At the PBEsol+SOC level, monoclinic NiC2N2SeS in Cm, no. 8 shows a net moment of 0.28 μB per atom. At the r²SCAN level, tetragonal MgCoRh2N in P4/mmm, no. 123 shows a net moment of 0.00 μB per atom. At the GGA-PBEsol level, YSn2 in Cmcm shows a net moment of 0.00 μB per atom. According to r2SCAN+rVV10, RuVO5 in Cc has a net moment of 0.00 μB per atom. At the r²SCAN level, orthorhombic Mn2CoSb in Imm2, no. 44 shows a net moment of 0.00 μB per atom. In experiments on Mn2CoSb (F-43m), the saturation moment per atom is 0.98 μB (polycrystal, 5 K, SQUID). According to r²SCAN, tetragonal Sc6Rh8Hg3 in P4/mmm, no. 123 has a net moment of 0.00 μB per atom. At the r²SCAN level, orthorhombic ScFe2BC in Cmcm, no. 63 shows a net moment of 0.00 μB per atom. At the r²SCAN level, orthorhombic LaY8 in Fmm2, no. 42 shows a net moment of 0.23 μB per atom.